Simulation summary

## rhombohedral Y4P2Te (R-3m, #166)
r2SCAN+rVV10 results
incompressibility: 68 GPa

## Zr3N2 (R-3m)
r²SCAN results
incompressibility: 196 GPa

## monoclinic In2Na2SiS6 (Cc, #9)
r²SCAN results
incompressibility: 25 GPa

## Pr4As3 (I-43d)
r2SCAN+rVV10 results
incompressibility: 74 GPa

## cubic CrRbCs2F6 (Fm-3m, #225)
HSEsol results
incompressibility: 39 GPa

## rhombohedral Cu6Mg4Ba2Si3 (R-3m, #166)
r²SCAN results
incompressibility: 42 GPa

## rhombohedral PdTe (R-3m, #166)
r2SCAN+rVV10 results
incompressibility: 62 GPa

## rhombohedral Mo6V (R-3m, #166)
r²SCAN results
incompressibility: 263 GPa

## hexagonal PtCaP (P6_3/mmc, #194)
SevenNet-l3i5 (machine-learned potential) results
incompressibility: 96 GPa

## orthorhombic InMg (Pmma, #51)
r²SCAN results
incompressibility: 46 GPa

## tetragonal Pt3TiY2Ge4 (P-4m2, #115)
r²SCAN results
incompressibility: 137 GPa

## rock-salt YbSe (Fm-3m, #225)
revTPSS results
incompressibility: 60 GPa
expt.: bulk modulus = 61 GPa (powder, high-pressure X-ray diffraction)

## trigonal Zn2SrAs2 (P-3m1, #164)
r²SCAN results
incompressibility: 62 GPa

## Mo3Al2C (P4132)
DFT-LDA results
incompressibility: 245 GPa
expt.: bulk modulus = 208.3 GPa (293 K, synchrotron powder XRD in a diamond anvil cell)

## triclinic Ca4HfSi4O14·5H2O (P1, #1)
r2SCAN+rVV10 results
incompressibility: 77 GPa

## La3YFe4O12 (Pm)
r2SCAN+U results
incompressibility: 180 GPa

## tetragonal VTiF6 (I4/mmm, #139)
PET-OMat-S (machine-learned potential) results
incompressibility: 78 GPa

## cubic Ag3CuBr4 (P-43m, #215)
GFN1-xTB (tight binding) results
incompressibility: 41 GPa

## tetragonal Mn2PrSi2B (P4/mmm, #123)
r²SCAN results
incompressibility: 116 GPa

## monoclinic MgSiO3 (C2/m, #12)
PET-OMAD-S+D3(BJ) (machine-learned potential) results
incompressibility: 143 GPa
expt.: MgSiO3 (orthorhombic perovskite, Pnma): bulk modulus = 261 GPa

## Cu2TlAlSeS3 (P1)
SevenNet-l3i5 (machine-learned potential) results
incompressibility: 66 GPa

## Zn5Sc3 (Cmmm)
r²SCAN results
incompressibility: 82 GPa

## orthorhombic Ga2PtMg (Cmcm, #63)
r²SCAN results
incompressibility: 106 GPa

## orthorhombic Al2ZnPdRh2Zr3 (Amm2, #38)
r²SCAN results
incompressibility: 152 GPa